{"formula": "Ti3Co2Ir", "sg": "P-3m1, no. 164", "xc": "r2SCAN", "N(E_F) including spin-orbit coupling [per eV per atom]": 0.59, "cohesive energy per atom with spin-orbit coupling (SOC) [eV atom⁻¹]": 5.56}
{"formula": "ZnMn2O4", "sg": "I4_1/amd, no. 141", "experiment": "volume 10.80 Å³/atom (diffraction)", "xc": "r2SCAN", "volume per atom [Å³/atom]": 10.8}
{"formula": "SbTeSe3", "sg": "P2_1/m, no. 11", "case": "(10-1) surface plane, 2 Se termination above Sb", "xc": "r2SCAN+rVV10", "workfunction [eV]": 4.63}
{"formula": "CeHf3O8", "sg": "P-1, no. 2", "case": "Ce_Hf center, on the 2i (0.22, 0.71, 0.48) site", "xc": "r2SCAN with HSE06 band edges", "remark": "further charges may be stable", "ZPL (e⁻ capture at q = +3) [eV]": 3.26, "reorganization energy for electron capture by the q = +3 defect [eV]": 0.77, "mean phonon energy ħω for electron capture at q = +3 [meV]": 60, "lower limit of the Huang-Rhys parameter for electron capture at q = +3": 12.8, "classical barrier for nonradiative electron capture in the +3 charge state [eV]": 2.00, "PL peak position for radiative electron capture by the +3 charge state [eV]": 2.49}
{"formula": "LuScV2O8", "sg": "I-4, no. 82", "xc": "PET-OMat-S (machine-learned potential)", "Hill-averaged shear modulus G_H [GPa]": 48.42, "aggregate Young's modulus Y (VRH) [GPa]": 131.3, "maximum zone-centre vibrational frequency of the computational cell [cm-1]": 796.8, "ΔE_mix vs. I41/a LuVO4 and I41/a ScVO4 [meV per atom]": 3.691, "Poisson's ratio (Voigt–Reuss–Hill average)": 0.356, "polycrystalline longitudinal elastic wave velocity v_l [km/s]": 6.237}
{"formula": "Li2PrTbO2Se2", "sg": "P4mm, no. 99", "xc": "r2SCAN shifted to the HSE06 gap", "long-wavelength limit of the optical refractive index n_∞": 2.25, "clamped-ion dielectric permittivity ε(∞)": 5.06, "refractive index n (λ = 589 nm)": 2.34, "static electronic birefringence": 0.090, "refractive-index anisotropy at 589 nm": 0.104, "Abbe number (ν_d)": 19}
{"formula": "Mg8ZnN6", "sg": "P6_3/mcm, no. 193", "case": "free carriers (electrons)", "xc": "r2SCAN+SOC", "thermopower at 300 K for a doping level of 1e+18 cm⁻³ [μV/K]": -284, "thermopower at 300 K for a doping level of 1e+19 cm⁻³ [μV/K]": -114, "thermopower at 300 K for a doping level of 1e+20 cm⁻³ [μV/K]": -30}
{"formula": "Li3Mo4O5N3", "sg": "P1, no. 1", "case": "spin-unpolarized", "xc": "r2SCANh", "E_f [eV atom⁻¹]": -1.46}
{"formula": "Na2SiSe3", "sg": "Cmc2_1, no. 36", "xc": "r2SCAN", "bulk modulus B_0 [GPa]": 26}
{"formula": "LaZn2Al2", "sg": "I4/mmm, no. 139", "case": "(101) surface plane, half a layer of La termination above Al", "xc": "r2SCAN", "workfunction [eV]": 3.09}
{"formula": "CaZn7Al5", "sg": "Imm2", "xc": "r2SCAN", "principal EFG component V_zz at the Ca site [×10²¹ V/m²]": 1.15, "EFG asymmetry (Ca)": 0.65, "Ca quadrupolar coupling magnitude [MHz]": 1.14, "highest NQR transition frequency for Ca [MHz]": 0.233}
{"formula": "RuPd7Pt4", "sg": "P-3m1", "xc": "r2SCAN", "average Bader volume of Ru [Å3]": 14.1, "average Bader volume of Pd [Å3]": 14.3, "average Bader volume of Pt [Å3]": 16.1}
{"formula": "Sc2Zr3Fe2", "sg": "C2/m", "xc": "r2SCAN", "net spin moment [Bohr magnetons per atom]": 0.00}
{"formula": "PrNdS2F2", "sg": "P4mm", "xc": "r2SCAN", "remark": "4f levels left out", "calculated energy band gap [eV]": 1.67}
{"formula": "Fe2(C2O4)(HPO4)2·2H2O", "sg": "P-1, no. 2", "xc": "r2SCAN+U+rVV10", "bulk modulus B_0 [GPa]": 43}
{"formula": "Hg3BeTe4", "sg": "I-42m, no. 121", "xc": "r2SCAN+rVV10 shifted to the HSE06 gap", "calculated absorption edge offset above E_g [eV]": 0.06, "direct absorption onset at α = 10 μm⁻¹ [eV]": 2.07, "589 nm absorption coefficient due to k-conserving transitions [per μm]": 11, "ideal solar cell efficiency for a 0.5 μm thick absorber with direct absorption only [%]": 26.4}
{"formula": "C30H28Co2N6O10", "sg": "P-1, no. 2", "case": "(001) surface plane, N termination above 2 H, from the bulk band edges", "xc": "r2SCAN+rVV10", "conduction band minimum below the vacuum level [eV]": 3.80}
{"formula": "a-Si0.68Al0.18Ca0.14O1.18N0.39", "xc": "r2SCAN", "remark": "a learned potential made the glass", "static dielectric constant": 7.021}
{"formula": "beta-B2O3", "sg": "Cmc2_1, no. 36", "xc": "r2SCAN", "remark": "without LO-TO splitting", "highest-frequency Γ mode without LO–TO splitting [cm-1]": 1257}
{"formula": "ZnSnS", "sg": "Pmm2", "xc": "r2SCAN+rVV10", "ρ [g/cm³]": 5.50, "energy relative to the most stable decomposition products [meV per atom]": 82, "cohesive energy [eV atom⁻¹]": 3.31, "electronic DOS g(E_F) [per eV per atom]": 0.18}
{"formula": "Sc3CuO", "sg": "Cmcm, no. 63", "xc": "r2SCAN", "longest Sc–X distance (X = first-shell neighbor) [Å]": 2.262}
{"formula": "CsCr(CO3)2", "sg": "R-3", "xc": "r2SCAN+U", "net spin moment [Bohr magnetons per atom]": 0.30}
{"formula": "rutile GeO2", "sg": "P42/mnm", "case": "N on O's site next to Si on Ge's site", "xc": "r2SCAN", "remark": "N_O–Si_Ge(+4) has rearranged away from the named sites", "metastable (3+/4+) CTL above the VBM [eV]": -0.17}
{"formula": "Ca3Ru4Sn4", "sg": "I-43m", "xc": "r2SCAN", "Ca 3d partial density of states at the Fermi level per eV per Ca atom": 0.27, "Ru 4d partial density of states at the Fermi level per eV per Ru atom": 1.09, "Sn 5s partial density of states at the Fermi level per eV per Sn atom": 0.043, "Sn 5p partial density of states at the Fermi level per eV per Sn atom": 0.34}
{"formula": "LaCuAl2", "sg": "Cmcm, no. 63", "xc": "r2SCAN", "reflectivity at 450 nm [%]": 52, "reflectivity at 550 nm [%]": 50, "reflectivity at 633 nm [%]": 51, "reflectivity at 650 nm [%]": 51}
{"formula": "a-Si12Te80Se8 (at.%)", "xc": "r2SCAN+rVV10", "remark": "a learned potential made the glass", "harmonic phonon specific heat at 500 K [J g⁻¹ K⁻¹]": 0.219, "harmonic phonon specific heat at 600 K [J g⁻¹ K⁻¹]": 0.220}
{"formula": "a-O60Al40", "case": "Rh_Al center, site-averaged", "xc": "r2SCAN", "remark": "the same calculation in HSE06 failed its lab check; a learned potential made the glass", "(0/+) CTL above the VBM [eV]": 0.71, "(−/0) CTL above the VBM [eV]": 2.38, "(2−/−) CTL above the VBM [eV]": 3.80}
{"formula": "ScHf2Co", "sg": "Pnma, no. 62", "xc": "r2SCAN", "ħω_p (intraband, unscreened) [eV]": 1.78, "minimum unscreened plasma energy over polarizations [eV]": 1.69, "lowest plasmon energy [eV]": 15.22, "solar absorptance α_s (opaque) [%]": 43, "visible light transmittance of a 10 nm film [%]": 21, "width of the energy range where the principal components of Re ε differ in sign [eV]": 0.00}
{"formula": "MgSiAsP", "sg": "Cc", "xc": "r2SCAN", "root mean square displacement (RMSD) of Mg along the crystallographic a axis at 298 K [Å]": 0.105, "rms displacement of Mg along the b axis at 298 K [Å]": 0.104, "r.m.s. amplitude of thermal vibration of Mg along the c-axis at T = 298 K [Å]": 0.118, "root mean square displacement (RMSD) of Si along the crystallographic a axis at 298 K [Å]": 0.087, "rms displacement of Si along the b axis at 298 K [Å]": 0.086, "r.m.s. amplitude of thermal vibration of Si along the c-axis at T = 298 K [Å]": 0.085}
{"formula": "YMg5Ag6", "sg": "P2/m, no. 10", "xc": "r2SCAN", "elastic stiffness C44 [GPa]": 33.5, "elastic stiffness C55 [GPa]": 13.5, "elastic stiffness C66 [GPa]": 40.1, "elastic stiffness C15 [GPa]": -0.9, "elastic stiffness C25 [GPa]": 0.8, "elastic stiffness C35 [GPa]": -0.6}
{"formula": "BaPd2Ge", "sg": "Pmmn, no. 59", "xc": "r2SCAN", "Im ε_inter at ħω = 0.5 eV": 20, "Im ε_inter at ħω = 0.75 eV": 34, "Im ε_inter at ħω = 1 eV": 24, "Im ε_inter at ħω = 1.25 eV": 19, "Im ε_inter at ħω = 1.5 eV": 15, "Im ε_inter at ħω = 2 eV": 12}
{"formula": "Cu12Sb4S13", "sg": "I-43m", "xc": "r2SCAN", "reflectivity at 450 nm [%]": 35, "reflectivity at 550 nm [%]": 34, "reflectivity at 633 nm [%]": 31, "reflectivity at 650 nm [%]": 32}